First-principles data

ilmenite NaSbO3 (R-3) by r2SCAN -> ΔE_f -1.79 eV per atom
V7Mo (R-3m) by r2SCAN -> ΔE_f -0.04 eV per atom
rhombohedral Zr2FeNiSb2 (zirconium iron nickel antimonide) (R3m) by r2SCAN -> ΔE_f -0.68 eV per atom
monoclinic In2GaAl5N8 (indium gallium aluminum nitride) (Cm) by PET-OMAD-S (machine-learned potential) -> ΔE_f -0.96 eV per atom
tetragonal intermetallic Zr2Al (I4/mmm) by PET-OMAD-S (machine-learned potential) -> ΔE_f -0.30 eV per atom
CsRbPdF4 (Pmmm) by r2SCAN+SOC -> ΔE_f -2.38 eV per atom
monoclinic BeNiGe2O6 (C2/c) by r2SCAN+U -> ΔE_f -1.97 eV per atom
orthorhombic Sc5As4Te (Immm) by BEEF-vdW -> ΔE_f -1.30 eV per atom
AgMn3Sn2S8 (R3m) by r2SCAN -> ΔE_f -0.66 eV per atom
orthorhombic intermetallic Sc2MgIn3 (Cmmm) by r2SCAN -> ΔE_f -0.44 eV per atom
tetragonal Ti2FeIr2PdZn2 (P-4m2) by WC (remark: doubtful: it includes the strain energy of another functional's geometry) -> ΔE_f -0.58 eV per atom
Hf3TiC2Te2 (P-3m1) by LDA (remark: doubtful: it includes the strain energy of another functional's geometry) -> ΔE_f -0.92 eV per atom
orthorhombic intermetallic La5Al (Cmmm) by PBEsol -> ΔE_f -0.10 eV per atom
monoclinic intermetallic Ca3Mg7Rh4 (C2/m) by r2SCAN -> ΔE_f -0.35 eV per atom
rhombohedral intermetallic Ti2VMo2 (R-3m) by MACE-MPA-0 (machine-learned potential) -> ΔE_f -0.07 eV per atom
tetragonal intermetallic Sc4Rh3Cu (P4/mmm) by PBEsol -> ΔE_f -0.83 eV per atom
RbSbTeO6 (P-31c) by r2SCAN -> ΔE_f -1.49 eV per atom
triclinic Ag5AuCl12 (silver gold chloride) (P-1) by r2SCAN+rVV10 -> ΔE_f -0.56 eV per atom
YZrGa6 (P4/mmm) by r2SCAN -> ΔE_f -0.51 eV per atom
monoclinic In3GaSe2S2 (Cm) by rev-vdW-DF2 -> ΔE_f -0.53 eV per atom
Pt12GaPbAl2 (I4/mmm) by MACE-MPA-0 (machine-learned potential) -> ΔE_f -0.47 eV per atom
triclinic Rb2AgNp3S8 (rubidium silver neptunium sulfide) (P1) by r2SCAN+rVV10 -> ΔE_f -1.49 eV per atom
cubic Sn5Te4 (tin telluride) (P-43m) by r2SCAN+rVV10 -> ΔE_f -0.06 eV per atom
Ba3Ga2O6 (I4/mmm) by MS1 -> ΔE_f -2.42 eV per atom
orthorhombic strontium titanium trioxide (SrTiO3) (Amm2) by SevenNet-l3i5+D3(BJ) (machine-learned potential) -> ΔE_f -3.24 eV per atom; vs experiment: SrTiO3 (perovskite, Pm-3m): formation enthalpy -1653 kJ/mol (galvanic cell measurements)
tetragonal MnPd6Ge (manganese palladium germanide) (P4/mmm) by r2SCAN -> ΔE_f -0.34 eV per atom
monoclinic Cr2Br7Cl (Cm) by r2SCAN+rVV10 -> ΔE_f -1.04 eV per atom
Ta3NbRu4 (I4/mmm) by r2SCAN -> ΔE_f -0.34 eV per atom
trigonal InSnSiN3 (P3m1) by r2SCAN+rVV10 -> ΔE_f -0.31 eV per atom
Ga8P7As (P3m1) by rMS-RPBEl (remark: doubtful: it includes the strain energy of another functional's geometry) -> ΔE_f -0.38 eV per atom
tetragonal ErNiBC (P4/nmm) by r2SCAN -> ΔE_f -0.65 eV per atom
CuAlTe2 (Pm) by r2SCAN+D3(BJ) -> ΔE_f -0.33 eV per atom